Computed values

At the r²SCAN level, Co$_2$As (Amm2) shows a volumetric mass density of 8.81 g/cm3, a formation energy with respect to competing phases of 139 meV atom⁻¹, an atomization energy per atom of 4.11 eV/atom and an electronic density of states at the Fermi level N(E$_F$) of 0.60 per eV per atom. Experiment gives Co2As (phase not stated) a density of 8.28 g/cm³.
According to r²SCAN, BaHF (P4$_2$/mmc) has a volumetric mass density of 4.31 g/cm3, a formation energy with respect to competing phases of 22 meV atom⁻¹ and an atomization energy per atom of 4.14 eV/atom.
At the r²SCAN level, Pd$_9$Cu$_7$ (Pm$\bar{3}$m) shows a volumetric mass density of 10.79 g/cm3, a formation energy with respect to competing phases of 20 meV atom⁻¹, an atomization energy per atom of 4.10 eV/atom and an electronic density of states at the Fermi level N(E$_F$) of 0.74 per eV per atom.
According to r²SCAN, KBO$_2$ (R$\bar{3}$c) has a volumetric mass density of 2.40 g/cm3, a formation energy with respect to competing phases of -49 meV atom⁻¹ and an atomization energy per atom of 5.65 eV/atom. When it is measured, the density is 2.3 g/cm³ (298 K).
According to GGA-PBEsol, Ti$_3$InN (Pm$\bar{3}$m) has a volumetric mass density of 6.326 g/cm3, a mean nearest-neighbor separation of 2.247 Å, a lattice parameter a of 4.151 Å and a mean bond length between the N site and its 6 nearest neighbours of 2.075 Å. As measured, Ti3InN (Pm-3m) has a density of 6.15 g/cm³ (cubic, X-ray density) and a = 4.19 Å (powder).
At the r2SCAN+D4 level, SbCNCl$_6$ (Cmc2$_1$) shows a volumetric mass density of 2.34 g/cm3 and a formation energy with respect to competing phases of 131 meV atom⁻¹.
According to r2SCAN+rVV10, KOsF6 (R-3) has a volumetric mass density of 5.11 g/cm3, a formation energy with respect to competing phases of -148 meV atom⁻¹ and an atomization energy per atom of 4.28 eV/atom.
According to r2SCAN+rVV10, AsI3 (R-3) has a volumetric mass density of 5.01 g/cm3, a formation energy with respect to competing phases of -77 meV atom⁻¹ and an atomization energy per atom of 2.05 eV/atom. In the lab, AsI3 (R-3) shows a density of 4.73 g/cm³ (hexagonal, 298 K) and a cohesive energy of 1.76 eV per atom (heats of formation).
According to r²SCAN, BaPbTi$_2$O$_6$ (P4mm) has a volumetric mass density of 6.99 g/cm3, a formation energy with respect to competing phases of 14 meV atom⁻¹ and an atomization energy per atom of 6.09 eV/atom.
At the GGA-PBE level, MgMoN2 (P63/mmc) shows a volumetric mass density of 6.28 g/cm3 and an atomization energy per atom of 5.47 eV/atom.
According to r²SCAN, Ag$_2$RuNbO$_6$ (C2) has a volumetric mass density of 6.21 g/cm3 and an atomization energy per atom of 4.97 eV/atom.
At the r²SCAN level, IrBi2 (P-31m) shows a volumetric mass density of 12.97 g/cm3, a formation energy with respect to competing phases of 100 meV atom⁻¹, an atomization energy per atom of 3.85 eV/atom and an electronic density of states at the Fermi level N(E$_F$) of 0.54 per eV per atom.
At the r²SCAN level, Gd$_{15}$YO$_{20}$Se$_4$ (P3m1) shows a volumetric mass density of 8.01 g/cm3, a formation energy with respect to competing phases of 30 meV atom⁻¹ and an atomization energy per atom of 6.79 eV/atom.
At the r²SCAN level, BaBiSb (P2$_1$/m) shows a volumetric mass density of 6.93 g/cm3, a formation energy with respect to competing phases of 13 meV atom⁻¹, an atomization energy per atom of 3.13 eV/atom and an electronic density of states at the Fermi level N(E$_F$) of 0.15 per eV per atom.
According to r2SCAN+rVV10, ThTe$_2$I$_2$ (C2/m) has a volumetric mass density of 6.14 g/cm3, a formation energy with respect to competing phases of -10 meV atom⁻¹ and an atomization energy per atom of 4.02 eV/atom.
At the r2SCAN+U+rVV10 level, VPO$_4$·H$_2$O (C2/c) shows a volumetric mass density of 3.16 g/cm3 and a formation energy with respect to competing phases of -19 meV atom⁻¹.
At the GGA-PBEsol level, Rb$_4$IF$_3$ (Pm$\bar{3}$m) shows a volumetric mass density of 3.357 g/cm3, a mean nearest-neighbor separation of 3.192 Å, a lattice parameter a of 6.383 Å, an average distance from I to its 6 nearest neighbors of 3.192 Å and an average distance from F to its 6 nearest neighbors of 3.192 Å.
According to r²SCAN, L12 TaIr$_3$ (Pm$\bar{3}$m) has a volumetric mass density of 21.24 g/cm3, an atomization energy per atom of 8.08 eV/atom and an electronic density of states at the Fermi level N(E$_F$) of 0.28 per eV per atom. In experiments on it, the density is 20.6 g/cm³ (approximate).
According to r²SCAN, pyrochlore Sc$_2$Si$_2$O$_7$ (Fd$\bar{3}$m) has a volumetric mass density of 4.28 g/cm3, a formation energy with respect to competing phases of 68 meV atom⁻¹ and an atomization energy per atom of 6.76 eV/atom. In experiments on it, the density is 4.28 g/cm³ (pyrochlore).
At the r²SCAN level, Mg$_3$Ag (Fm$\bar{3}$m) shows a volumetric mass density of 3.83 g/cm3, a formation energy with respect to competing phases of 46 meV atom⁻¹, an atomization energy per atom of 2.08 eV/atom and an electronic density of states at the Fermi level N(E$_F$) of 0.25 per eV per atom.
At the r2SCAN+rVV10 level, Cs$_2$CoCrS$_4$ (Fddd) shows a volumetric mass density of 3.72 g/cm3, a formation energy with respect to competing phases of 0 meV atom⁻¹ and an atomization energy per atom of 3.89 eV/atom.
At the r²SCAN level, YNiIr$_4$ (P$\bar{6}$m2) shows a volumetric mass density of 15.42 g/cm3, a formation energy with respect to competing phases of 41 meV atom⁻¹, an atomization energy per atom of 6.61 eV/atom and an electronic density of states at the Fermi level N(E$_F$) of 0.75 per eV per atom.
At the r²SCAN level, Ca$_2$NCl (R$\bar{3}$m) shows a volumetric mass density of 2.84 g/cm3, a formation energy with respect to competing phases of -135 meV atom⁻¹ and an atomization energy per atom of 4.39 eV/atom.
At the r2SCAN+rVV10 level, K2PdPt3O6 (R-3m) shows a volumetric mass density of 7.15 g/cm3 and an atomization energy per atom of 4.34 eV/atom.